First-principles data

Task: estimate the HSE06 hybrid DFT result for orthorhombic ordered ZnSe0.125Te0.875 (Pmm2, orthorhombic).
Answer: volume 28.2 Å³ per atom

Q: What does r2SCAN meta-GGA give for tetragonal LaPd8Al4 (I4/mmm, tetragonal)?
A: The volume is 16.1 Å³ per atom.

Q: What does r2SCAN meta-GGA give for tetragonal Co4PtNi4 (I4/mmm, tetragonal) (+2.4% uniaxial strain along [100])?
A: The volume is 11.3 Å³ per atom.

Measurements on PbMoO4 (I41/a) find a volume of 14.90 Å³/atom (diffraction).
Task: estimate the r2SCAN meta-GGA result for monoclinic lead molybdenum oxide (P21/c, monoclinic).
Answer: volume 13.9 Å³ per atom